Formula  Symmetry  System  Theory  Result  observed
tetragonal Pd₂Ni₂GeTi  P4mm  -  PET-OMat-S (machine-learned potential)  lowest zone-center optical phonon frequency (negative if imaginary) 62.34 cm⁻¹  -
rhombohedral Pt₇La₂  R3̄m  -  r2SCAN meta-GGA  average interband ε₂ between 800 and 2500 nm 45  -
rhombohedral Te₄O₉  R3̄  C dopant on an O site (C_O), site 18f at 0.03 0.77 0.55  HSE06 hybrid DFT  (4+/3+) CTL above the VBM 1.91 eV; (4+/3+) CTL below the CBM 1.67 eV; (3+/2+) CTL above the VBM 2.27 eV; (3+/2+) CTL below the CBM 1.31 eV; (2+/+) CTL above the VBM 2.35 eV; (2+/+) CTL below the CBM 1.22 eV  -
monoclinic CrLi₂Cl₄  C2/m  -  r2SCAN+U  pressure coefficient of the band gap dE_g/dP -84.9 meV/GPa; computed bandgap volume deformation potential αV 2.00 eV; computed slope of the minimum direct gap vs. ln(V/V0) 1.67 eV; logarithmic volume derivative of the magnetic moment 0.06; bulk modulus (K) 23.5 GPa  -
monoclinic Mg₃FeAl₁₂Si₄O₃₆B₄  Pm  -  HSE06 hybrid DFT  computed bandgap 3.94 eV  -
tetragonal Zn₃CuPd₂  P4/mmm  -  r2SCAN meta-GGA  partial DOS of Pd 4d states at EF per eV and Pd atom 0.16; partial DOS of Cu 3d states at EF per eV and Cu atom 0.076; partial DOS of Zn 3d states at EF per eV and Zn atom 0.007  -
NaAu2  Fd-3m  -  r2SCAN meta-GGA  N(EF) including spin-orbit coupling 0.25 per eV per atom  -
hexagonal Al₃Ir₂CoZr₃  P6̄2m  -  r2SCAN meta-GGA  partial DOS of Zr 4d states at EF per eV and Zr atom 0.48; partial DOS of Co 3d states at EF per eV and Co atom 0.65; partial DOS of Ir 5d states at EF per eV and Ir atom 0.27; partial DOS of Al 3p states at EF per eV and Al atom 0.29  -
triclinic C₁₁H₈Cl₄N₃ORe  P1̄  -  r2SCAN+rVV10  enthalpy of formation -0.19 eV per atom  -
monoclinic PaSc₂Ag₂S₆  C2/m  -  r2SCAN meta-GGA  minimum silver–sulfur bond distance d_min 2.50 Å; minimum scandium–sulfur bond distance d_min 2.60 Å; minimum protactinium–sulfur bond distance d_min 2.70 Å  -
Zn4S2SeTe  P3m1  -  MACE-MPA-0 (machine-learned potential)  bulk modulus K 54 GPa  -
cubic Ni₄N  -  -1.2% biaxial strain in the (001) plane  r2SCAN meta-GGA  lowest zone-center optical phonon frequency (negative if imaginary) 128.4 cm⁻¹  -
trigonal Al₃Ga₂InSb₆  P3m1  at 4 GPa  HSE06 hybrid DFT  lowest zone-center optical phonon frequency (negative if imaginary) 28.51 cm⁻¹  -
tetragonal AlDy₂Ge₂  P4/mbm  -  r2SCAN meta-GGA  density of states at the Fermi energy 0.32 per eV per atom  -
tetragonal Al₄Pt₃Mn₄  P4/mmm  -  r2SCAN meta-GGA  maximum magnetic moment on an individual atom 3.91 Bohr magnetons; saturation magnetic polarisation Js 0.00 T; absolute spin polarisation at the Fermi level 0.00 %; energy by which FM order is favored over the best competing order -112.6 meV per magnetic atom  -
C40 TaSi2  P6422  -  r2SCAN meta-GGA  computed bandgap 0.00 eV  band gap 0 eV (a metal, no gap)